DFT results

Measurements on YPO4 (I41/amd) find an optical gap of 8.55 eV (powder, 7 K, exciton peak in VUV luminescence excitation spectrum). With r²SCAN with independent particles and HSE06's gap, where absorption reaches 1 per μm, we obtain for tetragonal yttrium(III) phosphate (on the r2SCAN structure) (remark: by direct transitions alone, 0.21 eV above the indirect gap) a calculated optical gap of 8.03 eV.